PBEsol+DMFT predicts that Fe₂PtAl₃ [#123] (uniaxial strain ε = -1% along [100]) has an electronic heat capacity coefficient γ of 19.404 mJ/(mol K²).
PBEsol+DMFT predicts that NbWCN [#6] has an electronic heat capacity coefficient γ of 1.136 mJ/(mol K²).
PBEsol+DMFT predicts that PdTe₂ [#164] (uniaxial strain ε = -2.25% along [0001]) has an electronic heat capacity coefficient γ of 3.498 mJ/(mol K²). As measured, PdTe2 (P-3m1) has a Sommerfeld coefficient of 6 mJ/(mol K²) (from 0.4 to 3 K, from the normal state's heat capacity, on a single crystal).
PBEsol+DMFT predicts that NbSnAs [#129] has an electronic heat capacity coefficient γ of 3.294 mJ/(mol K²).
PBEsol+DMFT predicts that Co2Mg3 [P-3m1] (on the lattice of Co2In3) has an electronic heat capacity coefficient γ of 37.225 mJ/(mol K²).
PBEsol+DMFT gives RhGa₂O₆ [#58] an electronic heat capacity coefficient γ of 25.632 mJ/(mol K²).
PBEsol+DMFT predicts that HfNb₃Co₈Al₄ [#221] has an electronic heat capacity coefficient γ of 106.61 mJ/(mol K²).
PBEsol+DMFT predicts that NiNb2S4Se2 [C2/m] (+3.6% shear strain between [001] and [010]) has an electronic heat capacity coefficient γ of 4.599 mJ/(mol K²).
PBEsol+DMFT predicts that RuPd₃Ge₂Si₂ [#99] ((001) plane strained biaxially by +0.75%) has an electronic heat capacity coefficient γ of 18.440 mJ/(mol K²).
PBEsol+DMFT predicts that CoNi5 [P-62m] has an electronic heat capacity coefficient γ of 142.56 mJ/(mol K²).
PBEsol+DMFT predicts that Hf₃VP₄ [#156] has an electronic heat capacity coefficient γ of 20.064 mJ/(mol K²).
PBEsol+DMFT predicts that Cr₄FeAl₂O [#164] has an electronic heat capacity coefficient γ of 46.920 mJ/(mol K²).
PBEsol+DMFT predicts that Ti₂AlN MAX phase has an electronic heat capacity coefficient γ of 5.340 mJ/(mol K²). When Ti2AlN (P63/mmc) is measured, the Sommerfeld coefficient is 5.92 mJ/(mol K²) (MAX phase, low-temperature heat capacity).
PBEsol+DMFT gives BaRh₂Sn [#194] an electronic heat capacity coefficient γ of 7.368 mJ/(mol K²).
PBEsol+DMFT gives rocksalt NbC ([110]–[001] shear strain: +5.4%) an electronic heat capacity coefficient γ of 1.850 mJ/(mol K²). In experiments on unstrained NbC (Fm-3m), the Sommerfeld coefficient is 2.6 mJ/(mol K²) (low-temperature specific heat).
PBEsol+DMFT predicts that MoVN [#156] (in the TiVN lattice) has an electronic heat capacity coefficient γ of 7.017 mJ/(mol K²).
PBEsol+DMFT gives LaNbP₂ [#166] an electronic heat capacity coefficient γ of 4.028 mJ/(mol K²).
PBEsol+DMFT gives Ti4Cd3 [P6/mmm] an electronic heat capacity coefficient γ of 34.636 mJ/(mol K²).
PBEsol+DMFT predicts that Ti₂Mo₅ [#139] has an electronic heat capacity coefficient γ of 14.560 mJ/(mol K²).
PBEsol+DMFT gives MgTiIrZn [#216] an electronic heat capacity coefficient γ of 8.100 mJ/(mol K²).
PBEsol+DMFT predicts that Ni2Co3Pd [P-6m2] has an electronic heat capacity coefficient γ of 155.88 mJ/(mol K²).
PBEsol+DMFT gives MoW₅ [#12] an electronic heat capacity coefficient γ of 6.960 mJ/(mol K²).
PBEsol+DMFT predicts that Mn2FeCoC4 [I-4] has an electronic heat capacity coefficient γ of 36.176 mJ/(mol K²).
PBEsol+DMFT gives La2NiN2 [Fmmm] an electronic heat capacity coefficient γ of 1.220 mJ/(mol K²).